crystal, space group, system, theory, remark, result, experimental value
C7H3Cl2NO4, P-1, -, r2SCAN+rVV10 shifted to the HSE06 gap, -, refractive index at long wavelengths 1.80; electronic permittivity 3.25; refractive index at 589 nm 1.86; birefringence at long wavelengths 0.438; birefringence at 589 nm 0.497; Abbe number 17, -
Ca2LaInSi, I4mm, -, PET-MAD-S 1.6 (machine-learned potential), -, elastic constant C44 21.79 GPa; Poisson's ratio (Hill average) 0.302; longitudinal speed of sound in a polycrystal 4.390 km/s; transverse speed of sound in a polycrystal 2.338 km/s; elastic Debye temperature 253.7 K, -
Sc2Pt3Si2, Pbam, -, r2SCAN, -, absorption of a small sphere in water (400 to 700 nm) 11 μm²/μm³; absorption of a small sphere in water (700 to 1350 nm) 2.8 μm²/μm³, -
Ti5O9, C2/m, spin-orbit: if heavy, r2SCAN, -, "logarithmic mean energy of the phonons that couple in r2SCAN, with any correction for spin-orbit coupling 26.8 meV; London penetration depth without defects in r2SCAN, with any correction for spin-orbit coupling 96 nm; coherence length without defects in r2SCAN, with any correction for spin-orbit coupling 67 nm; spread of the superconducting gap over the Fermi surface in r2SCAN, with any correction for spin-orbit coupling 93 %; product of λ and the phonons' mean square energy in r2SCAN, with any correction for spin-orbit coupling 797 meV²", -
La3YO6, R-3, "N on O's site, site 18f at 0.03 0.21 0.41, in the growth that favours it most", r2SCAN with HSE06 band edges, -, formation energy with Fermi level at valence band top (charge +2) -1.24 eV; formation energy with Fermi level at valence band top (charge +1) 0.52 eV; formation energy with Fermi level at valence band top (charge 0) 1.91 eV; formation energy with Fermi level at valence band top (charge -1) 4.18 eV, -
cubic RhSi(110) deposited on hexagonal Hf5Al3N(10-10), -, -, r2SCAN+rVV10, -, work of separation 3.44 J/m²; shortest distance across 2.44 Å; contact potential 0.40 eV, -
orthorhombic-I HfO2, Pbca, +3% shear strain between [001] and [010], AK13, -, electron effective mass 1.51 electron masses, -
Y3RhIr2ZnIn2, Amm2, -, r2SCAN, -, mean Bader charge (Y) 1.70 e; mean Bader charge (Rh) -1.32 e; mean Bader charge (Ir) -1.93 e; mean Bader charge (Zn) -0.06 e; mean Bader charge (In) 0.07 e, -
Fe4Zn5, I4/mmm, -, r2SCAN, -, mean Bader charge (Fe) 0.09 e; mean Bader charge (Zn) -0.07 e, -
Pb2NdAl3O8, Pn-3m, -, r2SCAN, -, field gradient Vzz (Pb) -45.3 ×10²¹ V/m²; field gradient's asymmetry (Pb) 0.00; field gradient Vzz (Al) -1.60 ×10²¹ V/m²; field gradient's asymmetry (Al) 0.41; quadrupole coupling size (Al) 5.67 MHz; highest NQR line (Al) 1.65 MHz, -
YMgInCl6, P-31c, -, r2SCAN+rVV10 shifted to the HSE06 gap, -, onset of direct absorption at 1 per μm 4.62 eV; calculated onset above band gap 0.14 eV; onset of direct absorption at 10 per μm 4.75 eV; direct absorption at 589 nm 0.00 per μm; efficiency of an ideal solar cell 0.5 μm thick by direct absorption 0.0 %, -
cubic Y2O3, -, calcium-for-yttrium substitution next to the yttrium vacancy (Ca_Y–V_Y), r2SCAN, the host may rearrange around Ca_Y–v_Y(0); the host may rearrange around Ca_Y–v_Y(-1), transition level above valence band (0/-1) 0.32 eV, -
AgAlS2, P3m1, +4.5% shear strain between [1-100] and [0001], TASK, -, hole mass (harmonic mean over directions) 0.767 m_e, -
Li2ZrP2, P-3m1, -, r2SCAN, -, volume 17 Å³ per atom, -
cubic Laves phase NbCo2, -, +1% biaxial strain in the (001) plane, MACE-MPA-0 (machine-learned potential), -, volume 13 Å³ per atom, unstrained NbCo2 (Fd-3m): volume = 12.95 Å³/atom (diffraction)
AgNbWO6, P-42_1m, -, MS2, doubtful: the result may owe much to the strain of another method's geometry, onset of strong absorption (10 per μm) 2.999 eV, -
Ca2Y4Sb3N2, I4/mmm, -, r2SCAN+rVV10, -, field gradient Vzz (N) 1.25 ×10²¹ V/m²; field gradient's asymmetry (N) 0.00; quadrupole coupling size (N) 0.620 MHz; highest NQR line (N) 0.465 MHz, -
NaRu(CO3)2, R-3, -, r2SCAN, -, electron density of states mass 13 m_e; effective density of conduction states at 300 K 1.2e+21 per cm³; distance to the next conduction band of its spin 1.53 eV; hole mass 25 m_e; hole density of states mass 22 m_e; effective density of valence states at 300 K 2.6e+21 per cm³, -
LaNiSi, I4_1md, -, r2SCAN, -, superconducting temperature at other mu star (0.10) 7.0 K; superconducting temperature at other mu star (0.16) 3.9 K, -
V4InGa, C2/m, -, r2SCAN, -, volume 15 Å³ per atom, -
C7H8N2O8, P-1, -, r2SCAN+rVV10, -, volume 9 Å³ per atom, -
ZnWO4, P2_1/c, p-type conduction, r2SCAN+SOC, "The undoped crystal's own electrons and holes change the coefficient by 10 μV/K or more up to 10¹⁸ per cm³ at 900 K, and the second set's often at heavier doping and lower temperature too. Those values hang on the gap, and on giving electrons and holes the same relaxation time. r2SCAN usually makes a gap too narrow. HSE06 gives these bands a gap of 2.03 eV", "highest power factor over relaxation time (with a coefficient of at least 100 microvolt per K, 300 K) 3.7 ×10¹⁰ W/(m K² s)", -
SrCa2Al6, P6/mmm, -, r2SCAN, -, states at the Fermi level 0.46 per eV per atom, -
Zn2OSe, I-42d, -, "HSE06 with spin-orbit coupling where it matters, averaged at 300 K, over all directions", -, mean hole mass in HSE06 2.15 mₑ, -
Tl2Cu2CrSe4, C2/m, -, r2SCAN, -, field gradient Vzz (Cr) 1.36 ×10²¹ V/m²; field gradient's asymmetry (Cr) 0.44; quadrupole coupling size (Cr) 4.92 MHz; highest NQR line (Cr) 2.54 MHz, -
Cu2CdSiS4, Pmn21, -, r2SCAN, -, volume 19 Å³ per atom, volume = 19.24 Å³/atom (diffraction)
RbCo2ScCl8, C2/m, -, HSE06, -, sizes of the largest moments within atomic spheres (Co) 2.58 μB, -
Nb3TeI7, P3m1, -, RS-DDH, -, calculated band gap 1.1 eV, -
Fe3Ni13, P-6m2, -, r2SCAN, -, elastic constant (C11) 363 GPa; elastic constant (C12) 150 GPa; elastic constant (C13) 118 GPa; elastic constant (C33) 402 GPa; elastic constant (C44) 83.2 GPa, -
C12H14O10, P-1, -, r2SCAN+rVV10, -, calculated least direct gap 3.37 eV, -
K4CdV5O15Cl, P4, -, HSE06, -, calculated least direct gap 3.57 eV; calculated band gap with spin-orbit coupling 3.52 eV, -
CoPdNi4, P3m1, -, EAM (force field), -, volume 12 Å³ per atom, -